Simulation summary

In2SbSe5 (P3m1) by r2SCAN+rVV10 -> average volume per atom 27.0 Å³/atom
ordered InP₀.₄As₀.₄Sb₀.₂ (Cm) by HISS+SOC -> average volume per atom 27.9 Å³/atom
Rb₂BiUTe₄ (P2/m) by r2SCAN+rVV10 -> average volume per atom 38.8 Å³/atom
TlGa3Al2P6 (P3m1) by GFN1-xTB (tight binding) -> average volume per atom 23.5 Å³/atom
Au₂MgSiS₃Se (Cm) by PBEsol -> average volume per atom 21.2 Å³/atom
SnSO₄ (Pnma) by r2SCAN+rVV10 -> average volume per atom 13.7 Å³/atom [experiment: volume 13.87 Å³/atom (diffraction)]
PbMoF₆ (R3̄) by PBEsol -> average volume per atom 18.7 Å³/atom
Zn₂₃Be₂S₂₄ (P1) by r2SCAN -> average volume per atom 19.1 Å³/atom
wolframite-type NiWO₄, +3% biaxial strain in the (100) plane by HISS (remark: not the ground state) -> average volume per atom 10.9 Å³/atom [experiment: unstrained NiWO4 (P2/c): volume 10.65 Å³/atom (diffraction)]
VSn₂ (Fddd) by HSEsol -> average volume per atom 19.3 Å³/atom [experiment: volume 20.24 Å³/atom (diffraction)]
In2AlAs2Sb (Imm2) by LDA -> average volume per atom 28.0 Å³/atom
Au₂Cu₂SnSb (I4mm) by HSE06 -> average volume per atom 18.5 Å³/atom